Reported measurements

Pb2Bi2Te5 (hexagonal, P-3m1, Z = 1) | measured | unit cell volume 301.5 Å³, or 33.50 Å³ per atom
Ce3Ni2Sn7 (Cmmm, 24 atoms per cell, diffraction) | measured | unit cell volume 569.1 Å³, or 23.71 Å³ per atom
C16H12MnN2O4 (P-1, Z = 1, 293 K, diffraction) | measured | unit cell volume 346.3 Å³, or 9.89 Å³ per atom
YbIr2 (MgCu2 type (C15), Fd-3m, 24 atoms per cell) | measured | unit cell volume 418 Å³, or 17.42 Å³ per atom
Be3Fe4Si3SO12 (P-43n, Z = 2, 293 K, diffraction) | measured | unit cell volume 557.8 Å³, or 12.13 Å³ per atom
AgLa3SnS7 (hexagonal, P63, Z = 2) | measured | unit cell volume 558.7 Å³, or 23.28 Å³ per atom
FeTeBr7 (P1, 18 atoms per cell, diffraction) | measured | unit cell volume 601.5 Å³, or 33.42 Å³ per atom
CoSb3 (skutterudite, Im-3, 32 atoms per cell, 298 K) | measured | unit cell volume 738.4 Å³, or 23.07 Å³ per atom
CsMnF3 (hexagonal BaTiO3 type (CsMnF3 I), P63/mmc, 30 atoms per cell, powder, X-ray diffraction) | measured | unit cell volume 508.6 Å³, or 16.95 Å³ per atom
PdTe2 (P-3m1, 3 atoms per cell, X-ray diffraction) | measured | unit cell volume 72.4 Å³, or 24.13 Å³ per atom
SrS (Fm-3m, 8 atoms per cell) | measured | unit cell volume 218.2 Å³, or 27.27 Å³ per atom
SmN (Fm-3m, 8 atoms per cell) | measured | unit cell volume 128 Å³, or 16.00 Å³ per atom
Ce3Al (α, A3, P63/mmc, Z = 2) | measured | unit cell volume 235.1 Å³, or 29.39 Å³ per atom
ThNCl (P4/nmm, 6 atoms per cell) | measured | unit cell volume 115.7 Å³, or 19.29 Å³ per atom
K2IrBr6 (Fm-3m, Z = 4, single crystal, 250 K, single-crystal X-ray diffraction) | measured | unit cell volume 1087 Å³, or 30.20 Å³ per atom
HfF4 (C2/c, 60 atoms per cell, diffraction) | measured | unit cell volume 713.5 Å³, or 11.89 Å³ per atom
BH8C5NO (C2/c, Z = 8, 173 K, diffraction) | measured | unit cell volume 1183 Å³, or 9.24 Å³ per atom
LaMnAsO (ZrCuSiAs type tetragonal, P4/nmm, 8 atoms per cell, 300 K, powder x-ray diffraction) | measured | unit cell volume 153.6 Å³, or 19.19 Å³ per atom
V2Cu2O7 (Fdd2, Z = 8, diffraction) | measured | unit cell volume 1118 Å³, or 12.71 Å³ per atom
Ag2Te (α, fcc, Fm-3m, 12 atoms per cell, high-temperature phase, 423-1075 K) | measured | unit cell volume 283.6 Å³, or 23.63 Å³ per atom
TmBi2BrO4 (P4/mmm, Z = 1, diffraction) | measured | unit cell volume 135.6 Å³, or 16.95 Å³ per atom
Ba3Ta2ZnO9 (P-3m1, Z = 1, powder XRD) | measured | unit cell volume 206 Å³, or 13.73 Å³ per atom
AlSb (zincblende, F-43m, 8 atoms per cell, 298 K) | measured | unit cell volume 231 Å³, or 28.88 Å³ per atom
Co2TiGe (L2_1 Heusler, Fm-3m, 16 atoms per cell, 300 K) | measured | unit cell volume 197 Å³, or 12.31 Å³ per atom